Ag2CuRu (I-4m2) / PET-OMat-S (machine-learned potential) / isotropic shear modulus μ (Hill approximation): 32.52 GPa / E_VRH: 90.06 GPa / VRH Poisson's ratio: 0.385 / aggregate compressional wave velocity V_P: 4.121 km/s / S-wave velocity of the polycrystalline material: 1.783 km/s / elastic Debye temperature θ_D: 240.8 K
ZnNiAs (P4/nmm) / SevenNet-l3i5 (machine-learned potential) / min. optical phonon freq. at Γ (imag. as negative): 38.69 cm-1
YSbO4 (I41/a) / r²SCAN / slope of E_g versus pressure: 24.6 meV/GPa / calculated band-gap deformation potential dE_g/d ln V: -3.49 eV / calculated a_V (lowest direct gap): -4.06 eV / B: 142 GPa
amorphous Ga30Ge25Se33Te12 / r²SCAN+rVV10 (remark: a learned potential made the glass; its conductivities tend to be high) / Cahill-Pohl minimum thermal conductivity at 300 K: 0.43 W m-1 K-1 / Cahill–Pohl κ_min in the high-temperature limit: 0.44 W m-1 K-1 / longitudinal sound speed c_L: 3.29 km/s / transverse sound speed c_T: 1.88 km/s
C26H40P2 (P-1) / r²SCAN+rVV10 / modulus of rigidity (G): 5.0 GPa / Young's modulus E: 12.9 GPa / transverse contraction ratio: 0.30 / ρ: 1.18 g cm⁻³ / B: 10.6 GPa / A^U: 1.4
C6H7N3O3 (P21/c), under biaxial strain of +1.6% in the (001) plane / PET-OMat-S+D3(BJ) (machine-learned potential) / average volume per atom: 9 Å3/atom; vs measured: unstrained C6H7N3O3 (P21/c): volume 9.46 Å³/atom (173 K, diffraction)
SnO(001) [P4/nmm] covered by ZnS(100) [F-43m] / r²SCAN+rVV10 with HSE06 band edges / valence band offset (ZnS relative to SnO): -0.914 eV / conduction band offset (ZnS relative to SnO): 2.25 eV
U3CaNa4N8 (R-3m) / r²SCAN shifted to the HSE06 gap / RI at 589 nm (polarization ⊥ c): 2.93 / refractive index n in the crystallographic c direction at λ = 589 nm: 2.30